DFT results

We ran DFT-PBEsol on 8H-zinc sulphide (at 3 GPa) (remark: without LO-TO splitting) and found that its highest zone-center phonon frequency is 353 cm⁻¹. As measured, ZnS (F-43m) at ambient pressure has a highest zone-centre phonon of 277 cm⁻¹ (Raman scattering at room temperature).

We ran DFT-r2SCAN on ordered Cd₀.₇₅Mg₀.₂₅S (space group Amm2) (remark: without LO-TO splitting) and found that its highest zone-center phonon frequency is 328 cm⁻¹.

When PbMoY (space group P4/nmm) (on the lattice of YMoGe) is calculated with DFT-PBEsol (remark: without LO-TO splitting), the highest zone-center phonon frequency is 271 cm⁻¹.

When ThTeF2 (space group Pmmn) (-0.8% uniaxial strain along [001]) is calculated with PET-OMat-S (machine-learned potential) (remark: without LO-TO splitting), the highest zone-center phonon frequency is 366 cm⁻¹.

We ran r²SCAN+U on monoclinic Mo₅UO₁₆ (remark: without LO-TO splitting) and found that its highest zone-center phonon frequency is 913 cm⁻¹.

We ran DFT-PBEsol on Mg3Al3Sb3SO2 (space group Cm) (on the lattice of Cd3Al3Sb3SO2) (remark: without LO-TO splitting) and found that its highest zone-center phonon frequency is 634 cm⁻¹.

We ran r²SCAN+rVV10 on BiInTe (space group Pnma) (remark: without LO-TO splitting) and found that its highest zone-center phonon frequency is 178 cm⁻¹.

We ran r²SCAN+U on VMnLa₂O₆ (space group P2₁/c) (remark: without LO-TO splitting) and found that its highest zone-center phonon frequency is 619 cm⁻¹.

When NbCaBa₂O₆ (space group C2/m) (-1.5% uniaxial strain along [100]) is calculated with DFT-PBEsol (remark: without LO-TO splitting), the highest zone-center phonon frequency is 740 cm⁻¹.

When PtS (space group P42/mmc) (+2.25% shear strain between [110] and [001]) is calculated with PET-MAD-S 1.6 (machine-learned potential) (remark: without LO-TO splitting), the highest zone-center phonon frequency is 477 cm⁻¹.

We ran PET-OMAD-S (machine-learned potential) on ZnSc₂Sb (space group Amm2) (remark: without LO-TO splitting) and found that its highest zone-center phonon frequency is 235 cm⁻¹.

When Bi₂CsF₇ (space group Cmmm) (at 5 GPa) is calculated with DFT-PBEsol (remark: without LO-TO splitting), the highest zone-center phonon frequency is 494 cm⁻¹.

When HfCa₂O₄ (space group I4/mmm) is calculated with DFT-PBEsol (remark: without LO-TO splitting), the highest zone-center phonon frequency is 671 cm⁻¹.

We ran DFT (LDA) on indium tantalate (space group Cmmm) (on the lattice of GaTaO4) (remark: without LO-TO splitting) and found that its highest zone-center phonon frequency is 974 cm⁻¹. Measurements on unstrained InTaO4 (P2/c) find a highest zone-centre phonon of 829 cm⁻¹ (powder, Raman scattering).

When InAg₂PdCo (space group P3m1) is calculated with DFT-HSE06 (remark: without LO-TO splitting), the highest zone-center phonon frequency is 212 cm⁻¹.

When R-niobium(V) oxide is calculated with DFT-r2SCAN (remark: without LO-TO splitting), the highest zone-center phonon frequency is 825 cm⁻¹. As measured, it has a highest zone-centre phonon of 995 cm⁻¹ (N, 298 K).